First-principles data

Compound  Symmetry  Case  measured  Method  Remark  top zone-centre optical mode [cm-1]
HfS2  P63mc  -  HfS2 (P-3m1): highest zone-centre phonon 336 cm⁻¹ (single crystal, Raman scattering)  r²SCAN+D3(BJ)  without LO-TO splitting  336
HfPtPdAg  I-4m2  -  -  HSE06 hybrid DFT  without LO-TO splitting  178
In2AlAs2Bi  Cm  -  -  DFT (PBEsol)  without LO-TO splitting  335
GaAlAs2  Pmn2_1  -  -  DFT (PBEsol)  without LO-TO splitting  353
LaZnPO  P4/nmm  -  -  r2SCAN meta-GGA  without LO-TO splitting  457
Ga5AlP3Sb3  P3m1  -  -  r2SCAN meta-GGA  without LO-TO splitting  434
Ti2Zn  P63/mmc  -  -  MACE-MPA-0 (machine-learned potential)  without LO-TO splitting  223
Heusler Ni2HfGa  -  -  -  r2SCAN meta-GGA  without LO-TO splitting  197
CdHg3O4  Pm  -2% biaxial strain in the (010) plane  -  HSE06+D3(BJ)  without LO-TO splitting  640
Mg2Cd3S2Se3  R3m  -  -  r2SCAN meta-GGA  without LO-TO splitting  362
V3Cr  P4/mmm  -  -  SevenNet-l3i5 (machine-learned potential)  without LO-TO splitting  262
ZnO  -  +1% [11-20] uniaxial strain  ZnO (P63mc): highest zone-centre phonon 552 cm⁻¹ (the silent B1 mode, at 10 K, by inelastic neutron scattering, on a single crystal)  DFT (PBEsol)  without LO-TO splitting  527